With RPA@r²SCAN, we obtain for MgYCuZn (space group F-43m) an E_form of -0.27 eV per atom. Calculations on orthorhombic beryllium silicon nitride (space group Pna2₁, #33) (uniaxially strained by -2.4% along [010], zero transverse strain) with PBEsol yield a total (electronic + ionic) dielectric constant of 8.5. Calculations on As₃InSr₃ (space group Pnma, #62) with r²SCAN+rVV10 yield a m*_DOS (electrons) of 0.64 mₑ, a N_c at 300 K of 1.3e+19 cm^-3, a CB1–CB2 separation of 0.00 eV, a hole mass of 0.52 mₑ, an effective hole mass for density of states calculations of 0.67 mₑ and an effective density of states for holes at T = 300 K of 1.4e+19 cm^-3. With r2SCAN, we obtain for Ni₃Pt₆Rh₂ (space group P1̄, #2) a volume of 14.0 A^3/atom. Calculations on C₉H₉CuNO₂S (space group P1̄, #2) with r²SCAN+rVV10 yield a volume of 9.6 A^3/atom. Experiment gives it a volume of 9.96 Å³/atom (120 K, diffraction). With mBEEF, we obtain for Pd₂ScZn₃ (space group P4mm, #99) a density of states N(E) averaged over approximately E_F ± 0.2 eV of 0.380 states/eV per atom. With mBEEF, we obtain for Ag₂SeTe₂ (space group C2/m, #12) (remark: doubtful: it includes the strain energy of another functional's geometry) an E_form of 0.03 eV per atom. Calculations on a La atom occupying a Ti lattice site (LaTi) in tausonite (STO) with HSE06 (remark: The perfect crystal gains by a distortion that a defect or a carrier set off in another calculation, so it is probably unstable at 0 K, and these numbers are for the undistorted form) yield a transition level (+/-) above E_v of 0.98 eV and a transition level (+/-) below E_c of 2.35 eV.